First-principles data

* Ba2SbI [R-3m, No. 166]: PBE net magnetic moment μ 0.0 Bohr magnetons per atom
* Cu2NaS2 [P-3m1, No. 164]: r2SCAN net magnetic moment μ 0.0 Bohr magnetons per atom
* Pb5Po3Se2 [R-3m, No. 166]: r2SCAN+rVV10 net magnetic moment μ 0.0 Bohr magnetons per atom
* PdNiNa2O4 [P2/m, No. 10]: r2SCAN+U net magnetic moment μ 0.0 Bohr magnetons per atom
* Co2MnCa2Ge5 [Ibam, No. 72]: r2SCAN net magnetic moment μ 0.0 Bohr magnetons per atom
* Ag3NaS2 [Fd-3m, No. 227]: r2SCAN+rVV10 net magnetic moment μ 0.0 Bohr magnetons per atom
* CdIn2P3H3Se [Cmc21]: r2SCAN net magnetic moment μ 0.0 Bohr magnetons per atom
* SnPd2Mg [P6_3/mmc, No. 194]: r2SCAN net magnetic moment μ 0.0 Bohr magnetons per atom
* InPt2La2H2 [P4/mbm, No. 127]: r2SCAN net magnetic moment μ 0.0 Bohr magnetons per atom
* NbMgNa3O5 [P2/c, No. 13]: r2SCAN net magnetic moment μ 0.0 Bohr magnetons per atom
* MgSb2O6 [P4_2/mnm, No. 136]: PBE net magnetic moment μ 0.0 Bohr magnetons per atom
* AlPb2Cl7 [Pmn2_1, No. 31]: r2SCAN+rVV10 net magnetic moment μ 0.0 Bohr magnetons per atom
* GaCuBr4 [P-42c, No. 112]: r2SCAN net magnetic moment μ 0.0 Bohr magnetons per atom
* TiTaH3 [Cmme]: r2SCAN net magnetic moment μ 0.0 Bohr magnetons per atom
* CuLaCa2 [Pnma, No. 62]: PBE net magnetic moment μ 0.0 Bohr magnetons per atom
* KBeP [P4/nmm]: r2SCAN+rVV10 net magnetic moment μ 0.0 Bohr magnetons per atom
* CeRh [Cmcm]: PBE net magnetic moment μ 0.0 Bohr magnetons per atom
* Ag2RbAs [P4/nmm, No. 129]: r2SCAN+rVV10 net magnetic moment μ 0.0 Bohr magnetons per atom
* Sr3Ra [Pm-3m, No. 221]: PBEsol net magnetic moment μ 0.0 Bohr magnetons per atom
* ReTaLa2N6 [R3, No. 146]: r2SCAN+rVV10 net magnetic moment μ 0.0 Bohr magnetons per atom
* FeCdF5 [Immm, No. 71]: r2SCAN+U net magnetic moment μ 0.0 Bohr magnetons per atom
* LaMnSi2 [Cmcm]: PBEsol net magnetic moment μ 0.5 Bohr magnetons per atom; vs measured: saturation moment per atom = 0.45 μB (powder, 4.2 K, magnetisation extrapolated to infinite field)
* CuCaSbAs [P4/nmm, No. 129]: PBEsol net magnetic moment μ 0.0 Bohr magnetons per atom
* Mg2H2Te [P-3m1]: HSE06 net magnetic moment μ 0.0 Bohr magnetons per atom
* Pb2InSbO6 [R3]: HSE06 net magnetic moment μ 0.0 Bohr magnetons per atom
* MoNa3O4 [Pmn2_1, No. 31]: r2SCAN+U (remark: the magnetic order is undecided) net magnetic moment μ 0.1 Bohr magnetons per atom
* NbFeCl6 [C2, No. 5]: r2SCAN+U+rVV10 net magnetic moment μ 0.4 Bohr magnetons per atom
* VF2 [Fm-3m, No. 225]: PBE net magnetic moment μ 1.0 Bohr magnetons per atom
* VFe2In [Fm-3m], on the lattice of VFe2Al: r2SCAN net magnetic moment μ 0.0 Bohr magnetons per atom
* Li2AuSb [F-43m]: HSEsol net magnetic moment μ 0.0 Bohr magnetons per atom
* CaPo [F-43m, No. 216]: r2SCAN+rVV10 net magnetic moment μ 0.0 Bohr magnetons per atom
* Nb2VC [P6_3/mmc, No. 194]: PBEsol (remark: not the ground state) net magnetic moment μ 0.4 Bohr magnetons per atom